Within an estimate of Ce³⁺'s light (PBEsol ΔSCF and a learned potential's force constants, scaled to measurement), Gd4LuSc3O12 (P-1, #2) (site: Gd1) is found to have an estimated photon energy of 5d → 4f emission from trivalent cerium of 1.94 eV. GdTa3O9 (P2_1/m, #11) was studied in an estimate of Ce³⁺'s light (PBEsol ΔSCF and a learned potential's force constants, scaled to measurement), where its estimated photon energy of 5d → 4f emission from trivalent cerium equals 2.88 eV.